Calculated properties

According to DFT (r2SCAN), CMo₂N₂Nb in I4mm has a ΔEf of -0.41 eV atom⁻¹.
At the DFT (PBE) level, Au₃Ba₂IP₂ in R-3m shows a calculated electronic band gap of 0.46 eV.
According to r2SCAN with spin-orbit coupling, Bi₄HgP₂ in C2/m has an E_inv (r2SCAN, negative for inverted bands) of -0.40 eV.
According to hybrid DFT (HSE06), Al₂CaSe₄ in I-4 has a calculated smallest direct band-gap energy Eg,dir of 4.04 eV.
As measured, O2Ti (I41/amd) has a volume of 11.37 Å³/atom (298 K, diffraction). At the DFT (LDA) level, anatase (O₂Ti) shows an average volume per atom of 11.0 Å^3/atom.
According to r2SCAN+rVV10, Cl₆Cs₂Ni in Fm-3m has a pressure coefficient of the mean refractive index of 90.87 10⁻³ per GPa, a highest photoelastic stress coefficient of 63.49 per TPa, a highest AO figure of merit for longitudinal acoustic waves of 245.61 10⁻¹⁵ s³/kg and a highest value of the Brillouin figure n⁷p²/(ρv) of 1424 10⁻⁹ m² s/kg.
According to HSEsol, KNaCdTe2 in P-4m2 has a ΔEf of -0.85 eV atom⁻¹.
At the SevenNet-l3i5 (machine-learned potential) level, an Oᵢ⁰ center in Hf₂O₈TiZr in P-42m (24-site supercell, all Δμ = 0 relative to the elemental phases) shows a formation energy of 2.30 eV.
At the DFT (PBE) level, As₂MgO₄ in P2₁ shows a net magnetization of 0.00 μB per atom.
At the B3PW91 level, BGaP₂ in P-4m2 (biaxial ε∥ = -1%, (001) plane) shows a calculated minimum direct band gap of 1.951 eV.
At the DFT (PBEsol) level, HfPd2Li in Fm-3m (remark: without LO-TO splitting) shows a highest phonon wavenumber at q = 0 (without LO–TO splitting) of 382 cm^-1.
According to r2SCAN with the coupling to phonons, CuLiPdSi in F-43m has a Sommerfeld constant γ from r2SCAN of 4.12 mJ/(mol K²).
At the DFT (PBEsol) level, C₃Ta₂Zr in P-3m1 shows an electronic density of states near the Fermi level (within about 0.2 eV) of 0.287 states/eV per atom, an intraband plasma frequency ωp (isotropic average) of 6.271 eV, an in-plane Drude plasma frequency of 6.226 eV, a Drude plasma energy ħω_p along the c axis of 6.361 eV, a (ρλ)_avg over directions of 9.991 10⁻¹⁶ Ω m² and a basal-plane ρλ of 10.10 10⁻¹⁶ Ω m².
At the DFT (r2SCAN) level, Ca₂H₅Ni in Pmn2₁ shows a net magnetization of 0.00 μB per atom.
According to DFT (PBEsol), HfWSi in P3m1 has a lowest q = 0 optical phonon frequency ν_opt (minus sign if imaginary) of 110.3 cm^-1.
At the r2SCAN+rVV10 level, CrF₃Na₃O₃ in P1 shows a ΔEf of -2.42 eV atom⁻¹.